When YbB12 (Fm-3m, Z = 4, 293 K, diffraction) is measured, the cell volume V is 415.6 Å³, or 7.99 Å³ per atom. When C4H3BrCuN2 (P21/c, 44 atoms per cell, 296 K, diffraction) is measured, the cell volume V is 566.5 Å³, or 12.88 Å³ per atom. When Nb3Bi (A15, Pm-3n, Z = 2) is measured, the cell volume V is 150.6 Å³, or 18.82 Å³ per atom. When LaTe (NaCl structure, Fm-3m, Z = 4, X-ray powder diffraction) is measured, the cell volume V is 264.6 Å³, or 33.08 Å³ per atom. When YS (NaCl type, Fm-3m, Z = 4) is measured, the cell volume V is 163.3 Å³, or 20.41 Å³ per atom. Researchers measured LiH (rock-salt, Fm-3m, 8 atoms per cell, 473 K, natural lithium, x-ray diffraction) and found that its cell volume V is 69.73 Å³, or 8.72 Å³ per atom. When CaCu5 (CaCu5 type, P6/mmm, Z = 1) is measured, the cell volume V is 91.21 Å³, or 15.20 Å³ per atom. Researchers measured AlP (F-43m, 8 atoms per cell, synthesised from stoichiometric elements, X-ray diffraction) and found that its cell volume V is 163 Å³, or 20.38 Å³ per atom. When Au3Er3Sb4 (Au3Y3Sb4 type, I-43d, 40 atoms per cell) is measured, the cell volume V is 932 Å³, or 23.30 Å³ per atom. When H5C2Cl3O (Pca21, 44 atoms per cell, 185 K, diffraction) is measured, the cell volume V is 652.8 Å³, or 14.84 Å³ per atom. Researchers measured YbS (Fm-3m, Z = 4) and found that its cell volume V is 184.3 Å³, or 23.04 Å³ per atom. When C17H10FN3O2 (P-1, Z = 2, 293 K, diffraction) is measured, the cell volume V is 677.2 Å³, or 10.26 Å³ per atom. When VO2 (rutile, P42/mnm, Z = 2, 346 K) is measured, the cell volume V is 59.05 Å³, or 9.84 Å³ per atom. When ReO3 (ReO3 type, Pm-3m, 4 atoms per cell) is measured, the cell volume V is 52.78 Å³, or 13.19 Å³ per atom. Researchers measured MnHg (P4/mmm, 2 atoms per cell, diffraction) and found that its cell volume V is 35.82 Å³, or 17.91 Å³ per atom. When Sc2VIr5B2 (P4/mbm, Z = 2, X-ray diffraction) is measured, the cell volume V is 268.9 Å³, or 13.45 Å³ per atom.